DFT-r2SCAN predicts that LaC [I4/mmm, #139] has an average volume per atom of 20.5 Å3/atom.

DFT-r2SCAN predicts that RbTlCl2 [Fm-3m, #225] has a theoretical density of 5.11 g/cm3, a formation energy ΔE_cp relative to the most competing phases of 15 meV/atom and a cohesive energy of the solid of 3.04 eV per atom.

RPBE predicts that Si-II has a DOS near E_F (about ±0.2 eV) of 0.358 states/eV per atom, a mean Fermi velocity ⟨v_F⟩ of 12.50 10⁵ m/s and a ΔE vs. the cubic diamond phase of 323.0 meV/atom.

r2SCAN+rVV10 gives LiMgCl3 [R3, #146] a theoretical energy gap of 6.62 eV.

PET-OMAD-S (machine-learned potential) gives HfTi2N3 [I4/mmm] a bulk modulus B_0 of 249 GPa.

r2SCAN+rVV10 predicts that Mg(SO3F)2·2H2O [P-1, #2] has a theoretical energy gap of 6.49 eV.

As measured, TiAg (P4/mmm) has a volume of 17.17 Å³/atom (diffraction). rev-vdW-DF2 gives TiAg [P4/nmm, #129] an average volume per atom of 17.0 Å3/atom.

DFT-HSE06 predicts that Cs2HgTiF6 [Fm-3m, #225] has a theoretical smallest direct band-gap energy E_g,dir of 3.25 eV.

DFT-r2SCAN predicts that Hf5Te4 [I4/m, #87] has a width of the photon-energy interval showing hyperbolic behaviour of 0.00 eV, a C* value in CIELAB colour space of 8, a CIELAB lightness of 72, a CIELAB a* of 1, a yellowness (b*) of 8 and a lowest plasma energy ħω_p over all polarisations of 2.69 eV.

DFT-PBEsol gives ThCuPO [P4/nmm, #129] a thermal pressure coefficient at room temperature (PBEsol) of 4.34 MPa/K and an absolute value of the thermal pressure coefficient at room temperature (PBEsol) of 4.34 MPa/K.

DFT-r2SCAN predicts that Na2NiCl4 [I4_1/amd, #141] (spins ferromagnetic) has a theoretical energy gap of 0.00 eV.

PET-MAD-S 1.6 (machine-learned potential) gives LaRu2Ge2 [I4/mmm, #139] an average volume per atom of 18.9 Å3/atom.

r2SCAN+rVV10 gives α-CaAlF5 a magnetic moment of 0.00 μ_B/atom.

PET-OMAD, Reuss's bound at 300 K (on a structure that the potential relaxed and DFT didn't) predicts that TiTaW2 [Fm-3m, #225] has a MLFF Reuss bound on the bulk modulus at room temperature of 202 GPa.

r2SCAN+rVV10 predicts that TlDyP2Se6 [P2_1, #4] has a formation energy of -0.76 eV per atom.

In the lab, AuCu3 (Pm-3m) at ambient pressure shows a band gap of 0 eV (a metal, no gap). vdW-DF2 predicts that L12 AuCu3 (at 12 GPa) has a theoretical energy gap of 0.00 eV.

EAM (force field) gives NiCu3 [Pm-3m, #221] an average volume per atom of 11.6 Å3/atom.

r2SCAN+D4 gives HCl [P4/nmm, #129] a magnetic moment of 0.00 μ_B/atom.

In the lab, Cu2HgGeS4 (high-temperature orthorhombic, Pmn21) shows a band gap of 1.6 eV. DFT-HSE06 gives stannite Cu2HgGeS4 a theoretical smallest direct band-gap energy E_g,dir of 1.09 eV.

r2SCAN+rVV10, from the optical spectrum gives BaYTe2 [R-3m, #166] a free-carrier plasma energy of 3.83 eV.

DFT-r2SCAN predicts that Nb3CN2 [I4/mmm] has a DOS near E_F (about ±0.2 eV) of 0.456 states/eV per atom, a Hill-averaged shear modulus G_H of 167.2 GPa, an isotropic Young's modulus in the Voigt–Reuss–Hill (VRH) scheme of 420.7 GPa, a c11 of 535.5 GPa, a c12 of 265.5 GPa and a c13 of 109.0 GPa.

DFT-r2SCAN gives Mn5Nb2O12 [R-3, #148] a maximum atomic magnetic moment μ_max of 4.10 μ_B and a saturation magnetic polarisation J_s of 0.51 T.

DFT-r2SCAN gives SrMg3Ga [P4/nmm, #129] a formation energy of -0.24 eV per atom.

r2SCAN+rVV10 predicts that TlPt2Se3 [R-3m, #166] has a formation energy of -0.48 eV per atom.

PET-OMAD-S (machine-learned potential) gives chalcopyrite Ga2PAs an average volume per atom of 21.3 Å3/atom.

DFT-r2SCAN gives Zr2RhH2 [I4/mmm] an average volume per atom of 12.6 Å3/atom.

DFT-r2SCAN gives KMnSb2 [P4/nmm] a theoretical density of 4.51 g/cm3, a formation energy ΔE_cp relative to the most competing phases of 52 meV/atom, a cohesive energy of the solid of 2.66 eV per atom and a DOS at the Fermi level of 0.38 per eV per atom.

DFT-HSE06 gives ZnIn2P2 [P-6m2, #187] a theoretical smallest direct band-gap energy E_g,dir of 1.44 eV.

DFT-r2SCAN gives Dy2SbO2 [I4/mmm, #139] (remark: 4f moments left out) a magnetic moment of 0.00 μ_B/atom.

r2SCAN+rVV10 predicts that LiSrLaCl6 [P3, #143] (remark: without LO-TO splitting) has a highest optical phonon frequency at Γ of 247 cm-1.

r2SCAN+U predicts that MnWF6 [R-3] has a maximum atomic magnetic moment μ_max of 4.27 μ_B, a saturation magnetic polarisation J_s of 0.31 T and an energy gain of the FM state over the most stable alternative spin configuration of -18.2 meV per magnetic atom.

DFT-PBE gives WTiC [R3m, #160] a DOS near E_F (about ±0.2 eV) of 0.707 states/eV per atom and a mean Fermi velocity ⟨v_F⟩ of 2.579 10⁵ m/s.